Calculated properties

## monoclinic SrSnV2O8 in #15, temp. 600 K
r²SCAN results
lattice component of thermal conductivity (κ_l): 1.2 W/mK
k_L (no isotope scattering): 1.2 W/mK
phonon thermal conductivity κ_ph in grains of size 100 nm: 1.1 W/mK
thermal diffusivity due to phonons: 0.48 mm²/s
heat capacity at constant volume (C_v): 2.53 MJ/(m³ K)
heat-capacity-weighted anharmonic phonon linewidth as a percentage of frequency: 7.3

## sulvanite Cu3VS4 in P-43m
HSE results
calculated band gap: 2.05 eV
experiment: band gap = 1.55 eV (powder, optical spectroscopy)

## half-Heusler HfPdSn, pressurized to 1 GPa
PBEsol on HSE06 bands + SOC results
300 K electron mobility averaged over x, y and z: 232.6 cm2/V·s
μ_h (300 K, directional average): 116.3 cm2/V·s

## Sn2ClF3 in P213
r²SCAN results
remark: signs depend on the cell's orientation
piezo coefficient d14: -37.5 pC/N

## monoclinic NiPd3Zn in #12
r²SCAN results
Bader volume averaged over Ni sites: 10.9 Å3
Bader volume averaged over Zn sites: 11.0 Å3

## Sc2RuIr in Fm-3m
r²SCAN results
average volume per atom: 16.4 Å3/atom

## hexagonal ordered In0.25Ga0.75N in #186
r²SCAN results
phonon thermal conductivity κ_ph in the direction where it is highest, from the Boltzmann equation with r2SCAN at 300 K: 88.44 W/mK

## triclinic Zr2VCo2Cu in #2
r²SCAN+rVV10 results
average volume per atom: 14.3 Å3/atom

## tetragonal Ba4Bi2Te(213) surface in #122
r²SCAN results
specific surface energy: 0.50 J/m²

## rhombohedral SrPt(BO3)2 in #148, temp. 600 K
r²SCAN results
50% quantile of the κ_L-weighted phonon frequency distribution: 69 cm-1
90% quantile of the κ_L-weighted phonon frequency distribution: 165 cm-1

## hexagonal SrCuGe in #187
mBEEF results
formation energy per atom: -0.44 eV atom⁻¹

## SbSiTe3 in R-3
vdW-DF-cx results
net spin moment: 0.00 μB per atom

## MnP-type palladium monosilicide, temp. 600 K
r²SCAN results
50% quantile of the κ_L-weighted phonon frequency distribution: 63 cm-1
90% quantile of the κ_L-weighted phonon frequency distribution: 151 cm-1

## monoclinic Rb2LiVCl6(31-1) surface in #12, terminated by 2 Cl over Rb2LiVCl2
r²SCAN+U results
occupied surface-state level above the bulk VBM: 0.17 eV
half the trace of the surface stress tensor (tensile positive): 0.0 N/m

## rhombohedral ordered CdSe0.2S0.8 in #160, selenium-site nitrogen
r²SCAN+rVV10 with HSE06 band edges results
remark: further charges may be stable
(0/-1) thermodynamic transition level above the valence band edge: 0.56 eV
(0/-1) thermodynamic transition level below the conduction band edge: 1.16 eV

## PrBi3Se6 in P21/m, (100) surface
r²SCAN+rVV10 results
specific surface energy: 0.42 J/m²

## orthorhombic MoRu3 in #59
r²SCAN results
average volume per atom: 14.0 Å3/atom

## Mg3MnVO5 in Cm
r²SCAN+U results
E(lowest collinear) − E(spin spiral): 2.5 meV per magnetic atom
spin-spiral twist rate q: 501 ° per nm
modulation period of the spiral spin structure: 7 angstrom
angle away from parallel or antiparallel alignment for the spiral's nearest rotating spins: 75 °

## tetragonal Ti2PdIn in #123
r²SCAN results
EFG tensor eigenvalue V_zz for Ti: 1.57 ×10²¹ V/m²
quadrupole asymmetry parameter for titanium: 0.62
absolute value of eQV_zz/h at the titanium nucleus: 9.35 MHz
highest nuclear quadrupole resonance frequency of titanium: 1.92 MHz
EFG tensor eigenvalue V_zz for Pd: -6.11 ×10²¹ V/m²
quadrupole asymmetry parameter for palladium: 0.00

## tetragonal Sr2Au3SnGe4 in #115
r²SCAN results
EFG tensor eigenvalue V_zz for Sr: 2.39 ×10²¹ V/m²
quadrupole asymmetry parameter for strontium: 0.48
absolute value of eQV_zz/h at the strontium nucleus: 17.6 MHz
highest nuclear quadrupole resonance frequency of strontium: 2.88 MHz
EFG tensor eigenvalue V_zz for Sn: -18.4 ×10²¹ V/m²
quadrupole asymmetry parameter for tin: 0.00

## monoclinic InGa5Se5S in #8, pressurized to 4 GPa
r²SCAN+D3(BJ) results
lowest Γ-point phonon frequency excluding acoustic modes (imaginary reported as negative): 54.62 cm-1

## LiCa3FeO6 in R-3c
HSE results
calculated band gap: 2.84 eV

## InAl2Sb3 in Cc
r²SCAN + SOC results
remark: The undoped crystal's own electrons and holes change the coefficient by 10 μV/K or more up to 10¹⁸ per cm³ at 900 K, and the second set's often at heavier doping and lower temperature too. Those values hang on the gap, and on giving electrons and holes the same relaxation time. r2SCAN usually makes a gap too narrow. HSE06 gives these bands a gap of 1.39 eV
intrinsic σ/τ along the most conductive axis at 600 K: 0.00015 ×10¹⁸ per Ω m s
intrinsic σ/τ along the most conductive axis at 900 K: 0.012 ×10¹⁸ per Ω m s
σ_2/τ (undoped, 600 K): 0.00013 ×10¹⁸ per Ω m s
σ_2/τ (undoped, 900 K): 0.010 ×10¹⁸ per Ω m s
smallest eigenvalue of the σ/τ tensor at zero doping and 600 K: 0.00012 ×10¹⁸ per Ω m s
smallest eigenvalue of the σ/τ tensor at zero doping and 900 K: 0.0094 ×10¹⁸ per Ω m s

## tetragonal NbCoSi in #129
r²SCAN results
EFG tensor eigenvalue V_zz for Nb: -3.57 ×10²¹ V/m²
quadrupole asymmetry parameter for niobium: 0.00
absolute value of eQV_zz/h at the niobium nucleus: 27.6 MHz
highest nuclear quadrupole resonance frequency of niobium: 4.60 MHz
EFG tensor eigenvalue V_zz for Co: 1.38 ×10²¹ V/m²
quadrupole asymmetry parameter for cobalt: 0.00